Benchmark for PuS (Fm-3m)

Lattice constant a: calculated: PBEsol 5.503 Å | measured: 5.52 Å (NaCl type); 5.53 Å (B1); 5.536 Å; 5.541 Å (diffraction)
Density: calculated: PBE 10.3 g/cm³; PBEsol 11.01 g/cm³ | measured: 10.6 g/cm³ (NaCl type, from X-ray cell); 10.61 g/cm³ (x-ray); 10.58 g/cm³ (NaCl type)
Volume: calculated: MACE-MPA-0 (machine-learned potential) 21.95 Å³/atom; rVV10 22.95 Å³/atom; r2SCAN 22.64 Å³/atom; PBE 22.26 Å³/atom; PBEsol 20.83 Å³/atom; rMS-RPBEl 21.7 Å³/atom | measured: 21.21 Å³/atom (diffraction); 21.27 Å³/atom (diffraction); 21.14 Å³/atom (diffraction)